Computed values

With PBEsol+DMFT, we obtain for hexagonal Co₃N an electronic heat capacity coefficient γ of 41.64 mJ/(mol K²).

Calculations on rhombohedral Ti₅Si (R32) (element: Ti) with a learned potential, harmonic, at constant volume, without any electrons' part, on a structure that the potential relaxed and DFT didn't yield a harmonic heat capacity at 298 K by a learned potential of 134.4 J/(mol K).

With r2SCAN, we obtain for double perovskite Sr₂TmRuO₆ a vibrational entropy (50 K) of 17 J/(mol K), a vibrational entropy (100 K) of 65 J/(mol K), a vibrational entropy (200 K) of 158 J/(mol K), a vibrational entropy (298 K) of 232 J/(mol K), a vibrational entropy (600 K) of 387 J/(mol K) and a vibrational entropy (1000 K) of 510 J/(mol K).

With r2SCAN, we obtain for monoclinic Ca₅YS₆ (C2/m) an energy above hull of 13 meV/atom, a cohesive energy of 5.10 eV/atom, a states at Fermi level of 0.20 per eV per atom, an unenhanced Sommerfeld coefficient of 5.6 mJ/(mol K²) and a density of 2.95 g/cm³.

With r²SCAN+rVV10, we obtain for monoclinic Ag₂HgSiTeS₃ (Cm) a vibrational entropy (50 K) of 73.6 J/(mol K), a vibrational entropy (100 K) of 144.8 J/(mol K), a vibrational entropy (200 K) of 247.2 J/(mol K), a vibrational entropy (298 K) of 316.8 J/(mol K), a vibrational entropy (600 K) of 449.6 J/(mol K) and a vibrational entropy (1000 K) of 549.6 J/(mol K).

With r2SCAN, we obtain for tetragonal CaSO₄ (I4₁/amd) an entropy at 298.15 K of 97.92 J/(mol K). As measured, CaSO4 (Cmcm) has a standard entropy of 106.5 J/(mol K) (298.15 K, evaluated compilation).

With r2SCAN, we obtain for cubic CuAuSb (F4̄3m) an energy above hull of 78 meV/atom, a cohesive energy of 3.26 eV/atom, a states at Fermi level of 0.36 per eV per atom, an unenhanced Sommerfeld coefficient of 2.55 mJ/(mol K²), a density of 10.9 g/cm³ and a formation energy with spin-orbit coupling of 0.031 eV/atom.

With r2SCAN, we obtain for Mg2NiIn2 (Ibam) an energy above hull of 53 meV/atom, a cohesive energy of 2.71 eV/atom, a states at Fermi level of 0.49 per eV per atom, an unenhanced Sommerfeld coefficient of 5.75 mJ/(mol K²) and a density of 5.52 g/cm³.

With PBEsol+DMFT, we obtain for cubic TiIn₆ (Fm3̄m) an electronic heat capacity coefficient γ of 12.019 mJ/(mol K²).

Calculations on tetragonal Ni₆SnSe₂ (I4mm) with r2SCAN yield an energy above hull of 48 meV/atom, a cohesive energy of 4.22 eV/atom, a states at Fermi level of 0.50 per eV per atom, an unenhanced Sommerfeld coefficient of 10.62 mJ/(mol K²), a density of 8.37 g/cm³ and a formation energy with spin-orbit coupling of -0.196 eV/atom.

With PBEsol+DMFT, we obtain for Hf2Fe7 (C2/m) (+2.25% shear strain between [100] and [010]) an electronic heat capacity coefficient γ of 156.51 mJ/(mol K²).

Calculations on monoclinic Pd₈InSb₂ (Cm) with r2SCAN yield an energy above hull of 47 meV/atom, a cohesive energy of 4.10 eV/atom, a states at Fermi level of 0.38 per eV per atom, an unenhanced Sommerfeld coefficient of 9.8 mJ/(mol K²), a density of 10.76 g/cm³ and a formation energy with spin-orbit coupling of -0.427 eV/atom.

Calculations on monoclinic Zr₅N₆ (C2/m) with r²SCAN, harmonic yield a ratio of the lowest phonon gap's upper edge to its lower (1 if there is no gap) by r2SCAN of 1.13, a zero-point energy by r2SCAN of 64.1 meV per atom and a vibrational entropy at 298 K by r2SCAN of 204 J/(mol K).

Calculations on tetragonal Ni₅SnS₂ (I4/mmm) with PBEsol+DMFT yield an electronic heat capacity coefficient γ of 19.944 mJ/(mol K²).

Calculations on orthorhombic RhPt₂Zn (Cmmm) with PBEsol+DMFT yield an electronic heat capacity coefficient γ of 7.640 mJ/(mol K²).

Calculations on tetragonal LaYAg₂Bi₄ (P4mm) with r²SCAN+rVV10 yield an energy above hull of 23 meV/atom, a cohesive energy of 3.75 eV/atom, a states at Fermi level of 0.40 per eV per atom, an unenhanced Sommerfeld coefficient of 7.52 mJ/(mol K²), a density of 9.84 g/cm³ and a formation energy with spin-orbit coupling of -0.598 eV/atom.